Within PBEsol, Ga2Al2As3Sb (space group P3m1) is found to have a K0 of 65 GPa.
Within r2SCAN, Fe2 Hf3 Ir1 (space group No. 123) is found to have a K0 of 175 GPa.
FeAuF6 (space group R32) was studied in r2SCAN+rVV10, where its K0 equals 50 GPa.
Within r2SCAN, IrF4 (space group Fdd2) is found to have a K0 of 42 GPa.
Within r2SCAN+rVV10, C4H6O4 (space group No. 14) is found to have a K0 of 25 GPa.
portlandite hydrated lime was studied in r2SCAN+rVV10, where its K0 equals 43 GPa. Measurements on it find a bulk modulus of 32.2 GPa (single crystal, Brillouin scattering).
Within r2SCAN, Na3AgIn2 (space group Fd-3m) is found to have a K0 of 25 GPa.